α-cristobalite germanium dioxide by hybrid DFT (HSE06) -> calculated band gap 5.6 eV; vs measured: GeO2 (rutile, P42/mnm): optical gap 5.35 eV (direct-allowed transition)
Ta9Y7O33 [#8] by hybrid DFT (HSE06) -> energy of formation -3.3 eV/atom
TcMg2NaN4 [#31] by DFT (r2SCAN) -> mean Bader charge (Na) 0.85 e, mean Bader charge (Mg) 1.71 e, mean Bader charge (Tc) 2.05 e, mean Bader charge (N) -1.58 e
inverse spinel magnesium orthostannate [#74], V_O, Wyck. 8h, x/a = 0, y/b = 0.02, z/c = 0.24 by r2SCAN with HSE06 band edges (remark: further charges may be stable) -> zero phonon line (hole capture at charge +1) 2.45 eV, relaxation energy (hole capture at charge +1) 1.33 eV, mean phonon energy (hole capture at charge +1) 48 meV, lower bound on the Huang Rhys factor (hole capture at charge +1) 27.6, classical barrier to nonradiative capture (hole capture at charge +1) 0.24 eV, emission peak if radiative (hole capture at charge +1) 1.12 eV
MgPuF6 [Fm-3m] by DFT (r2SCAN) -> net moment 0.5 μB/atom
rhombohedral potassium niobate by DFT (PBEsol) -> volume 13 Å³/atom; vs measured: KNbO3 (P4mm): volume 12.98 Å³/atom (diffraction)
KLiYF5 [P21/c] by DFT (r2SCAN) -> strongest infrared line 340 cm-1, strongest infrared line's intensity 338 km/mol, total infrared intensity 2060 km/mol, highest polar longitudinal frequency 576 cm-1
BiNiLa [#194], cell parameters taken from LaNiSb by DFT (PBEsol) -> lowest optical phonon at the zone centre (negative if imaginary) -73.59 cm⁻¹
SnPb2F8 [#12] by DFT (r2SCAN) (remark: doubtful) -> hole mass (harmonic mean over directions) 1.977 m_e
WCaSr2O6 [#59] by DFT (r2SCAN) -> mean Bader charge (Sr) 1.66 e, mean Bader charge (Ca) 1.56 e, mean Bader charge (W) 3.16 e, mean Bader charge (O) -1.34 e
Nb8Ge [Fmmm] by DFT (r2SCAN) -> resistivity at 300 K (a) 62 μΩ cm, resistivity at 300 K (b) 70 μΩ cm, resistivity at 300 K (c) 120 μΩ cm
cubic Nb(110) covered by cubic Lu2O3(110) by r2SCAN+rVV10 (remark: carriers leaked into the film; this method missed its lab check) -> static permittivity of the film along the normal 12.4